First-principles data

Calculations on InN3Ti4 (P63/mmc) with GGA-PBEsol yield a volume of 11.6 Å3/atom.

With r²SCAN, we obtain for Al4NiZn (I41/amd) a volume of 16.0 Å3/atom.

With r²SCAN, we obtain for CaGaSnH (P3m1) a volume of 20.3 Å3/atom. When it is measured, the volume is 20.68 Å³/atom (diffraction).

With rVV10, we obtain for C16H11N3 (P-1) (at 2 GPa) a volume of 8.6 Å3/atom. When C16H11N3 (P-1) at ambient pressure is measured, the volume is 9.89 Å³/atom (293 K, diffraction).

With PET-OMAD-S (machine-learned potential), we obtain for Al2Ge2Sr3 (Immm) (-0.75% biaxial strain in the (100) plane) a volume of 27.2 Å3/atom.

With r2SCAN+rVV10, we obtain for S2SnTa (P63/mmc) a volume of 20.7 Å3/atom. Measurements on it find a volume of 20.49 Å³/atom (diffraction).

With r²SCAN, we obtain for Hf2Na2O5 (C2/m) (+1.5% uniaxial strain along [100]) a volume of 16.6 Å3/atom.

Calculations on AuRbTe2Zn (Cmme) (-2.4% biaxial strain in the (010) plane) with GGA-PBEsol yield a volume of 31.3 Å3/atom.

Calculations on GeHfO4 (I-4m2) with r²SCAN yield a volume of 12.2 Å3/atom. Measurements on GeHfO4 (I41/a) find a volume of 10.34 Å³/atom (diffraction).

Calculations on Cd2SSe3Zn2 (P3m1) with GGA-PBEsol yield a volume of 24.4 Å3/atom.

Calculations on CoNbTe5 (Cmcm) with r2SCAN+rVV10 yield a volume of 26.0 Å3/atom.

Calculations on TaTe4 (P4/mcc) with GGA-PBEsol yield a volume of 28.7 Å3/atom. In experiments on TaTe4 (P4cc), the volume is 28.89 Å³/atom (diffraction).

Calculations on B1 CaO (-1% biaxial strain in the (111) plane) with GGA-PBEsol yield a volume of 13.4 Å3/atom. Measurements on unstrained CaO (Fm-3m) find a volume of 13.92 Å³/atom (300 K, diffraction).

Calculations on CrTa2V3 (R-3m) with HSE yield a volume of 14.5 Å3/atom.

Calculations on CuLuRbS3 (Cmcm) with r²SCAN yield a volume of 24.2 Å3/atom.

With GGA-PBEsol, we obtain for CuRhZn4 (C2/m) a volume of 13.0 Å3/atom.

Calculations on AlMoNbO7 (P21/c) (no spin) with r2SCAN+rVV10 yield a volume of 10.8 Å3/atom.

With GGA-PBEsol, we obtain for Al2CrO8Te (Cmmm) a volume of 9.7 Å3/atom.

Calculations on rock-salt HgTe (Fm-3m) with r2SCAN+rVV10 yield a volume of 27.6 Å3/atom. Measurements on HgTe (F-43m) find a volume of 33.50 Å³/atom (diffraction).

Calculations on MoO7ScV (Pnma) with r2SCAN+rVV10 yield a volume of 16.1 Å3/atom.

With DFT-LDA, we obtain for Ag2Cu3 (R-3m) a volume of 14.0 Å3/atom.

With r2SCAN+D3(BJ), we obtain for AgCNO (Cmcm) (-0.8% biaxial strain in the (010) plane) a volume of 14.5 Å3/atom.

With PET-OMAD-S (machine-learned potential), we obtain for Al2CMo2 (P63/mmc) a volume of 14.3 Å3/atom.

With r²SCAN, we obtain for HfN6Ta5 (P-62m) a volume of 11.5 Å3/atom.

With HSE, we obtain for Ba2O6RuSr (I4/m) (-1.5% biaxial strain in the (001) plane) (remark: not the ground state) a volume of 15.1 Å3/atom.

With r2SCAN+rVV10, we obtain for Ca5GeSb2 (Pnma) a volume of 29.9 Å3/atom.

With r2SCAN+rVV10, we obtain for C11H21N2O5P (P21) a volume of 8.4 Å3/atom.

Calculations on Cu2MgO4 (Pca21) with r²SCAN yield a volume of 10.0 Å3/atom.

With r²SCAN, we obtain for Mg2HfZn3 (P4/mmm) a volume of 17.3 Å3/atom.

With r2SCAN+rVV10, we obtain for Na2PbSeTe (Cmcm) a volume of 32.1 Å3/atom.

With r²SCAN, we obtain for Au2PbYb2 (P4/mbm) a volume of 24.1 Å3/atom. Experiment gives Au2PbYb2 (P42/mnm) a volume of 24.11 Å³/atom (293 K, diffraction).

With r²SCAN, we obtain for ScMgPd4In2 (R-3m) a volume of 17.0 Å3/atom.